Simulation summary

## Ta2MoRe [Fm-3m, cubic]
r2SCAN results
bulk modulus B0: 272 GPa

## fluorite-type AuGa2, +3% strain along the [001] axis, no transverse cell relaxation
r2SCAN results
N(E) within ~0.2 eV of EF: 0.305 states/eV per atom
Fermi-surface average of vF: 11.44 10⁵ m/s
direction-averaged Drude plasma frequency: 7.698 eV
ωp (basal plane): 7.600 eV
Drude ħω_p (c-axis component): 7.890 eV
orientation-averaged ρλ product: 10.39 10⁻¹⁶ Ω m²

## hexagonal close-packed osmium, biaxial ε∥ = -1.6%, (0001) plane
optB86b-vdW results
volume per atom: 13.8 Å³/atom
observed: unstrained Os (P63/mmc): volume = 13.99 Å³/atom (diffraction)

## Ga2GeTe [I-42d, tetragonal]
r2SCAN results
formation energy per atom: -0.24 eV/atom

## KCuZnSe2 [I-4m2]
PBE results
formation energy per atom: -0.70 eV/atom

## CsCl-type rhodium aluminide, under 3 GPa pressure
AM05 results
volume per atom: 12.9 Å³/atom

## Ti2TaC2N [P-3m1]
PET-OMAD-S (machine-learned potential) results
C44: 199.4 GPa
Poisson's ratio (Hill): 0.235
vL (polycrystal): 7.558 km/s
S-wave velocity of the polycrystalline material: 4.446 km/s
ΘD (elastic): 679.7 K

## Li2MgSn [F-43m, cubic]
r2SCAN results
volume per atom: 19.4 Å³/atom

## scandium monosulfide (ScS) [Fm-3m, cubic], in the ScSe lattice
PBE+SOC results
N(E) within ~0.2 eV of EF: 0.687 states/eV per atom
Fermi-surface average of vF: 5.872 10⁵ m/s

## TiSiC2 [P-4m2, tetragonal]
PBEsol results
remark: without LO-TO splitting
top zone-centre optical mode: 762 cm⁻¹

## TiSnSe4 [Imma, orthorhombic], (110) face, film thickness 7.8 Å
PBE results
surface ionization energy: 5.70 eV

## ilmenite-type NaNbO3 [R-3]
r2SCAN results
calculated smallest valence-to-conduction band separation at the same k-point: 4.57 eV
observed: NaNbO3 (Pbcm): smallest direct gap = 4.45 eV (295 K, spectroscopic ellipsometry)

## ordered Cd0.5Zn0.5SiS3 [R3, rhombohedral]
PBEsol results
remark: doubtful
hole conductivity effective mass (directional harmonic mean): 0.667 m0

## TiS [P-6m2]
PET-OMAD-S (machine-learned potential) results
remark: without LO-TO splitting
top zone-centre optical mode: 391 cm⁻¹

## TiRuIrAl [P4mm, tetragonal], biaxial ε∥ = +3.6%, (110) plane
PBEsol results
energy difference ΔE with respect to the unstrained lattice: 45.09 meV per atom
avg. in-plane stress (+ = tension): 13.69 GPa

## Nb4NiSi [P4/mcc, tetragonal]
r2SCAN, from the Fermi surface results
⟨ħω_p⟩: 2.66 eV